Computed values

According to HSE06, Co on Ga's site in Ga3AlN4 [Pm] (site 1b at 0.0 0.5 0.5) has a transition level above valence band (+1/0) of 0.26 eV, a transition level below conduction band (+1/0) of 3.46 eV, a transition level above valence band (0/-1) of 1.66 eV and a transition level below conduction band (0/-1) of 2.06 eV.
According to r2SCAN, the (100) surface of C15 YFe2 [Fd-3m] (ending in Y over 2 Fe and, on the other side, ending in 2 Fe over Y) has a mean surface energy of 1.58 J/m² and a mean tensile surface stress averaged over directions of 0.9 N/m.
According to PBEsol ΔSCF, scaled to measurement, gadolinium scandium oxide (Gd13Sc3O24) [R-3, #148] (site: Gd1) has an estimated energy of Ce³⁺'s lowest 4f-5d absorption of 2.21 eV.
According to r2SCAN, silver nickel sulfide (AgNi2S3) [P-3m1, #164] has a bulk over shear modulus of 2.80, a longitudinal sound speed of 4.44 km/s, a transverse sound speed of 2.18 km/s, a mean sound speed of 2.45 km/s, a Debye temperature of 288 K and a minimum lattice thermal conductivity of 0.76 W/(m K).
According to r2SCAN + SOC, n-type conduction in Cu2ZnSiSeS3 [Cm, #8] has a Seebeck coefficient at 600 K (doping 1e+18 per cm³) of -398 μV/K, a Seebeck coefficient at 600 K (doping 1e+19 per cm³) of -211 μV/K and a Seebeck coefficient at 600 K (doping 1e+20 per cm³) of -99 μV/K.
According to r2SCAN, intermetallic Ti2Ta2Rh [I4/mmm, #139] has a field gradient Vzz (Ti) of -0.16 ×10²¹ V/m², a field gradient's asymmetry (Ti) of 0.00, a quadrupole coupling size (Ti) of 0.984 MHz, a highest NQR line (Ti) of 0.211 MHz, a field gradient Vzz (Ta) of 16.3 ×10²¹ V/m² and a field gradient's asymmetry (Ta) of 0.00.
At the HSE06 level, a substitutional silicon impurity at the hafnium site complexed with a substitutional yttrium impurity at the hafnium site (Si_{Hf}–Y_{Hf}) in hafnia [Pca21, #29] (remark: the host may rearrange around Si_Hf–Y_Hf(+2); the host may rearrange around Y_Hf(+1)) shows a binding energy (positive if they attract) (Si_Hf(+1) + Y_Hf(+1) → Si_Hf–Y_Hf(+2)) of 0.46 eV.
At the r2SCAN+U level, Mg30MnNbO32 [P4/mmm] shows a field gradient Vzz (Mn) of 0.61 ×10²¹ V/m², a field gradient's asymmetry (Mn) of 0.00, a quadrupole coupling size (Mn) of 4.89 MHz, a highest NQR line (Mn) of 1.47 MHz, a field gradient Vzz (Nb) of 0.38 ×10²¹ V/m² and a field gradient's asymmetry (Nb) of 0.00.
At the r2SCANh level, Li2Ti4O9 [P-3c1] (remark: without LO-TO splitting) shows a highest zone-center phonon of 866 cm-1.
As measured, Fe3Pt (Cu3Au (L1_2) type, ordered, Pm-3m) has a saturation moment per atom of 2.2 μB (extrapolated to 0 K, magnetization). According to r2SCAN + SOC, intermetallic Fe3Pt [Cmcm, #63] has a magnetic anisotropy constant of 0.69 MJ/m³, a magnetic anisotropy energy of 0.075 meV per magnetic atom, a magnetic anisotropy field of 0.85 T, a magnetic hardness parameter of 0.45, a bound on the energy product of 814 kJ/m³ and a spin magnetisation of 2.06 T.
According to r2SCAN, rubidium potassium mercury fluoride (Rb4KHg3F12) [Im-3m, #229] has a site moments (Hg) of 0.12 μB.
At the r2SCAN level, intermetallic TiVIr2 [P4/mmm, #123] shows a permittivity at 633 nm (ε1) of 15 and a permittivity at 633 nm (ε2) of 29.
At the r2SCAN+rVV10 level, Pm-3m TbMg (110) grown on Pnma TiSi (001), lattice match 2 shows a work of separation of 2.41 J/m², a shortest distance across of 2.66 Å and a contact potential of -0.238 eV.
At the r2SCAN level, gallium aluminum oxide (GaAl7O12) [R-3, #148] shows a specific heat at 300 K of 0.727 J/(g K).
According to Boltzmann equation in PET-MAD, on a structure that the potential relaxed and DFT didn't, PbSn2TeSe2 [Pnma, #62] (temperature: 300) has a mean lattice thermal conductivity at 300 K by the Boltzmann equation in a learned potential of 0.92 W/(m K), a lattice thermal conductivity in its best direction at 300 K by the Boltzmann equation in a learned potential of 1.58 W/(m K), a lattice thermal conductivity in its worst direction at 300 K by the Boltzmann equation in a learned potential of 0.37 W/(m K), a ratio of the best direction's lattice thermal conductivity to the worst's at 300 K by the Boltzmann equation in a learned potential of 4.25, a mean lattice thermal conductivity with one isotope of each element at 300 K by the Boltzmann equation in a learned potential of 0.92 W/(m K) and a mean width of the phonons, as a share of their frequency, at 300 K by the Boltzmann equation in a learned potential of 3.39 %.
According to r2SCAN, rhodium technetium oxide (Rh4TcO8) [R-3m, #166] has a volume of 12 Å³/atom.